Calculated properties

- La<sub>2</sub>Pt<sub>3</sub>AuZn<sub>4</sub> intermetallic (P-4m2, tetragonal): r2SCAN E above hull 38 meV/atom, cohesive energy per atom 4.22 eV atom⁻¹, electronic DOS g(E<sub>F</sub>) 0.51 per eV per atom, bare Sommerfeld coefficient 12.1 mJ/(mol K²), ρ 11.21 g/cm^3, E<sub>form</sub> (SOC) -0.788 eV atom⁻¹
- ScRuAl intermetallic (Pnma, orthorhombic): r2SCAN E above hull 58 meV/atom, cohesive energy per atom 5.27 eV atom⁻¹, electronic DOS g(E<sub>F</sub>) 0.58 per eV per atom, bare Sommerfeld coefficient 4.08 mJ/(mol K²), ρ 5.69 g/cm^3
- Li4SnS4 (Pnma): r2SCAN vibrational entropy S<sub>vib</sub> at T = 50 K 22.5 J/(mol K), vibrational entropy S<sub>vib</sub> at T = 100 K 70.2 J/(mol K), vibrational entropy S<sub>vib</sub> at T = 200 K 166.5 J/(mol K), vibrational entropy S<sub>vib</sub> at T = 298 K 240.3 J/(mol K), vibrational entropy S<sub>vib</sub> at T = 600 K 386.1 J/(mol K), vibrational entropy S<sub>vib</sub> at T = 1000 K 498.6 J/(mol K)
- hexagonal calcium monoaluminate (CaAl2O4): r²SCAN, harmonic ratio of upper to lower edge energy of the lowest-energy phonon gap with the r2SCAN meta-GGA (taken as 1 if gapless) 1.05, r2SCAN-calculated energy of zero-point motion 81.9 meV/atom, DFT (r2SCAN) vibrational entropy at T = 298 K 114.1 J/(mol K); vs observed: CaAl2O4 (P21/c): standard entropy = 114.2 J/(mol K) (298.15 K)
- Ca<sub>12</sub>Se<sub>3</sub>F<sub>20</sub> (C2, monoclinic): a learned potential, harmonic, at constant volume, without any electrons' part, on a structure that the potential relaxed and DFT didn't MLIP harmonic C<sub>V</sub>(298 K) 770 J/(mol K)
- ordered Hf<sub>0.5</sub>Ti<sub>0.5</sub>RuH<sub>3</sub> (Amm2, orthorhombic): r2SCAN E above hull 31 meV/atom, cohesive energy per atom 4.12 eV atom⁻¹, electronic DOS g(E<sub>F</sub>) 0.27 per eV per atom, bare Sommerfeld coefficient 3.20 mJ/(mol K²), ρ 8.75 g/cm^3, E<sub>form</sub> (SOC) -0.352 eV atom⁻¹
- Ho<sub>7</sub>Co<sub>4</sub>InGe<sub>12</sub> (holmium cobalt indium germanide) (P4/m, tetragonal): r2SCAN E above hull 0.0 meV/atom, electronic DOS g(E<sub>F</sub>) 0.42 per eV per atom, bare Sommerfeld coefficient 23.8 mJ/(mol K²), ρ 8.98 g/cm^3
- GaTe (gallium monotelluride) (R-3m, rhombohedral): r²SCAN+rVV10 heat capacity C<sub>v</sub> at 50 K 21.0 J/(mol K), heat capacity C<sub>v</sub> at 100 K 36.0 J/(mol K), heat capacity C<sub>v</sub> at 200 K 45.4 J/(mol K), heat capacity C<sub>v</sub> at 298 K 47.8 J/(mol K), heat capacity C<sub>v</sub> at 600 K 49.4 J/(mol K), heat capacity C<sub>v</sub> at 1000 K 49.6 J/(mol K); vs observed: GaTe (C2/m): heat capacity = 48.96 J/(mol K) (298.15 K, adiabatic calorimetry)
- V<sub>6</sub>PtIn intermetallic (Pm-3, cubic): r2SCAN E above hull 100 meV/atom, cohesive energy per atom 4.71 eV atom⁻¹, electronic DOS g(E<sub>F</sub>) 0.97 per eV per atom, bare Sommerfeld coefficient 18.40 mJ/(mol K²), ρ 8.76 g/cm^3, E<sub>form</sub> (SOC) -0.207 eV atom⁻¹
- NbB<sub>4</sub> (niobium boride) (C2/m, monoclinic): PBEsol+DMFT Sommerfeld coefficient γ 3.750 mJ/(mol K²)
- CuAlGeS4 (I-4): r2SCAN heat capacity C<sub>v</sub> at 50 K 35.7 J/(mol K), heat capacity C<sub>v</sub> at 100 K 80.5 J/(mol K), heat capacity C<sub>v</sub> at 200 K 131.6 J/(mol K), heat capacity C<sub>v</sub> at 298 K 151.9 J/(mol K), heat capacity C<sub>v</sub> at 600 K 168.7 J/(mol K), heat capacity C<sub>v</sub> at 1000 K 172.2 J/(mol K)
- EuGdH4 (P4/mmm): r2SCAN E above hull 18 meV/atom, cohesive energy per atom 3.28 eV atom⁻¹, electronic DOS g(E<sub>F</sub>) 0.36 per eV per atom, bare Sommerfeld coefficient 5.10 mJ/(mol K²), ρ 6.48 g/cm^3
- RuSnPb intermetallic (Ima2, orthorhombic): PBEsol+DMFT Sommerfeld coefficient γ 6.189 mJ/(mol K²)
- ordered CdSn<sub>0.5</sub>Ge<sub>0.5</sub>As<sub>2</sub> (I-42m, tetragonal): r²SCAN+rVV10 E above hull 43 meV/atom, cohesive energy per atom 2.92 eV atom⁻¹, electronic DOS g(E<sub>F</sub>) 0.04 per eV per atom, bare Sommerfeld coefficient 0.40 mJ/(mol K²), ρ 5.62 g/cm^3, E<sub>form</sub> (SOC) -0.113 eV atom⁻¹
- amorphous C (mass density 3.4 g cm⁻³): r²SCAN+rVV10 (remark: a learned potential made the glass; the glass is under strong stress) vibrational entropy (300 K) 0.352 k_B per atom, phonon zero-point energy 178 meV/atom
- Cu<sub>6</sub>ZnAl<sub>2</sub> intermetallic (C2/c, monoclinic): r2SCAN E above hull 52 meV/atom, cohesive energy per atom 3.70 eV atom⁻¹, electronic DOS g(E<sub>F</sub>) 0.22 per eV per atom, bare Sommerfeld coefficient 4.68 mJ/(mol K²), ρ 7.48 g/cm^3
- G-phase Al<sub>16</sub>Co<sub>7</sub>Hf<sub>6</sub>: r2SCAN E above hull 0.0 meV/atom, cohesive energy per atom 4.97 eV atom⁻¹, electronic DOS g(E<sub>F</sub>) 0.56 per eV per atom, bare Sommerfeld coefficient 38.0 mJ/(mol K²), ρ 7.50 g/cm^3, E<sub>form</sub> (SOC) -0.537 eV atom⁻¹
- PuScSn6 (P4/mmm): r2SCAN E above hull 74 meV/atom, cohesive energy per atom 3.67 eV atom⁻¹, electronic DOS g(E<sub>F</sub>) 0.66 per eV per atom, bare Sommerfeld coefficient 12.48 mJ/(mol K²), ρ 8.33 g/cm^3, E<sub>form</sub> (SOC) -0.304 eV atom⁻¹
- W<sub>5</sub>Mo intermetallic (P4/mmm, tetragonal): PBEsol+DMFT Sommerfeld coefficient γ 7.884 mJ/(mol K²)
- SrPdSn<sub>2</sub>Si (strontium palladium tin silicide) (I4mm, tetragonal): r2SCAN E above hull 32 meV/atom, cohesive energy per atom 3.96 eV atom⁻¹, electronic DOS g(E<sub>F</sub>) 0.30 per eV per atom, bare Sommerfeld coefficient 3.60 mJ/(mol K²), ρ 6.50 g/cm^3, E<sub>form</sub> (SOC) -0.544 eV atom⁻¹
- CsMnBr<sub>3</sub> (caesium manganese bromide) (P6<sub>3</sub>/mmc, hexagonal): r²SCAN+U+rVV10 vibrational entropy S<sub>vib</sub> at T = 50 K 51.5 J/(mol K), vibrational entropy S<sub>vib</sub> at T = 100 K 113.5 J/(mol K), vibrational entropy S<sub>vib</sub> at T = 200 K 191.5 J/(mol K), vibrational entropy S<sub>vib</sub> at T = 298 K 240.0 J/(mol K), vibrational entropy S<sub>vib</sub> at T = 600 K 326.0 J/(mol K), vibrational entropy S<sub>vib</sub> at T = 1000 K 389.5 J/(mol K)
- Co<sub>2</sub>Ni<sub>2</sub>Cu intermetallic (R3m, rhombohedral): PBEsol+DMFT Sommerfeld coefficient γ 76.50 mJ/(mol K²)
- LaY<sub>2</sub>MgO (lanthanum yttrium magnesium oxide) (P4/mmm, tetragonal): r2SCAN E above hull 61 meV/atom, cohesive energy per atom 4.62 eV atom⁻¹, electronic DOS g(E<sub>F</sub>) 0.69 per eV per atom, bare Sommerfeld coefficient 8.10 mJ/(mol K²), ρ 4.93 g/cm^3
- Zr<sub>5</sub>MoRh<sub>4</sub> intermetallic (P4/mmm, tetragonal): r2SCAN E above hull 42 meV/atom, cohesive energy per atom 6.26 eV atom⁻¹, electronic DOS g(E<sub>F</sub>) 0.68 per eV per atom, bare Sommerfeld coefficient 16.0 mJ/(mol K²), ρ 8.98 g/cm^3
- LaAg<sub>3</sub>Sb<sub>2</sub> (lanthanum silver antimonide) (P-3m1, trigonal): PET-MAD, harmonic, on a structure that the potential relaxed and DFT didn't upper edge divided by lower edge of the lowest-frequency gap in the phonon spectrum computed with a machine-learning force field (1 without a gap) 1.06, ZPE (MLIP) 16.0 meV/atom, MLIP vibrational entropy S<sub>vib</sub> at 298 K 304.8 J/(mol K)
- MnAu<sub>4</sub>Al intermetallic (C2/m, monoclinic): r2SCAN E above hull 0.0 meV/atom, cohesive energy per atom 3.73 eV atom⁻¹, electronic DOS g(E<sub>F</sub>) 0.25 per eV per atom, bare Sommerfeld coefficient 3.48 mJ/(mol K²), ρ 14.52 g/cm^3, E<sub>form</sub> (SOC) -0.329 eV atom⁻¹
- SrLa<sub>4</sub>Y<sub>3</sub>Se<sub>8</sub> (strontium lanthanum yttrium selenide) (R-3m, rhombohedral): r²SCAN+rVV10 E above hull 26 meV/atom, cohesive energy per atom 5.52 eV atom⁻¹, electronic DOS g(E<sub>F</sub>) 0.55 per eV per atom, bare Sommerfeld coefficient 20.8 mJ/(mol K²), ρ 6.04 g/cm^3
- Hf<sub>4</sub>CN<sub>3</sub> (Cmmm, orthorhombic): r2SCAN lowest ω<sub>opt</sub>(Γ) (< 0 if imaginary) 110.5 cm^-1, direction-averaged CLTE at room temperature 5.928 ppm/K, Grüneisen parameter at room temperature 1.794, heat capacity at constant pressure (300 K) 158.16 J/(mol K), standard entropy at 298.15 K 169.84 J/(mol K)
- Ti<sub>4</sub>TaIn intermetallic (C2/m, monoclinic): r2SCAN E above hull 50 meV/atom, cohesive energy per atom 4.93 eV atom⁻¹, electronic DOS g(E<sub>F</sub>) 1.02 per eV per atom, bare Sommerfeld coefficient 14.40 mJ/(mol K²), ρ 7.52 g/cm^3, E<sub>form</sub> (SOC) -0.086 eV atom⁻¹
- Ca<sub>12</sub>Zn<sub>6</sub>Al intermetallic (Im-3, cubic): r2SCAN E above hull 24 meV/atom, cohesive energy per atom 2.14 eV atom⁻¹, electronic DOS g(E<sub>F</sub>) 0.47 per eV per atom, bare Sommerfeld coefficient 20.9 mJ/(mol K²), ρ 2.63 g/cm^3
- Ba3Ag2Zn9 (Immm): r2SCAN E above hull 101 meV/atom, cohesive energy per atom 1.96 eV atom⁻¹, electronic DOS g(E<sub>F</sub>) 0.57 per eV per atom, bare Sommerfeld coefficient 18.6 mJ/(mol K²), ρ 6.20 g/cm^3
- Hf<sub>3</sub>NbO (hafnium niobium oxide) (Pm-3m, cubic): r2SCAN E above hull 87 meV/atom, cohesive energy per atom 6.76 eV atom⁻¹, electronic DOS g(E<sub>F</sub>) 0.48 per eV per atom, bare Sommerfeld coefficient 5.70 mJ/(mol K²), ρ 12.21 g/cm^3, E<sub>form</sub> (SOC) -1.085 eV atom⁻¹